alpha-Fe2O3: theory against experiment

Heat capacity at 300 K: calculated: r2SCAN, quasi-harmonic to first order, at constant pressure, with the electrons' part, if any 98.5 J/(K mol Fe2O3) | measured: 103.9 J/(mol K) (heat capacity, 298.15 K)
Néel temperature: calculated: r2SCAN linear response, Monte Carlo 1043 K; r2SCAN+U fit to orders, Monte Carlo 784 K | measured: 950 K (α, corundum, canted spin structure); 955 K (hematite (α), weakly ferrimagnetic above 260 K); 960 K (hematite, approximate); 956 K (hematite (α, corundum type), weakly ferromagnetic below this temperature)
Curie-Weiss temperature: calculated: r2SCAN linear response -1325 K; r2SCAN+U fit to orders -1040 K | measured: -2000 K (hematite); -2940 K (hematite); -3000 K (α (haematite), very approximate, Curie-Weiss law poorly obeyed)
C33: calculated: r2SCANh 330 GPa; vdW-DF2 235 GPa; PBE0 329 GPa; vdW-DF3-opt2 269 GPa; GGA-PBEsol 276 GPa; LDA 424 GPa; r²SCAN 311 GPa; rev-vdW-DF2 268 GPa; r2SCAN+D3 314 GPa; HSE06 329 GPa; GGA-PBE 261 GPa; HSEsol 341 GPa; r2SCAN+U 318 GPa; B3LYP 308 GPa | measured: 299.2 GPa (single crystal, 298 K, ultrasonic)
Formation energy: calculated: GGA-PBE -1.277 eV/atom; BEEF-vdW -1.33 eV/atom; r²SCAN -1.688 eV/atom; HSE06 -1.758 eV/atom; revPBE+D3 -1.209 eV/atom; LDA -1.536 eV/atom; optB88-vdW -1.516 eV/atom; vdW-DF3-opt2 -1.456 eV/atom; PBE+U -1.654 eV/atom; revPBE -1.161 eV/atom; r2SCANh -1.832 eV/atom; PBE0 -1.766 eV/atom; r2SCAN+rVV10 -1.734 eV/atom; GGA-PBEsol -1.309 eV/atom | measured: -196.5 kcal/mol, or -1.704 eV/atom (formation enthalpy, hematite, 298 K)
Longitudinal speed of sound: calculated: r2SCAN+U 8.05 km/s | measured: 7.901 km/s (hematite, polycrystal, 298 K, ultrasonic interferometry)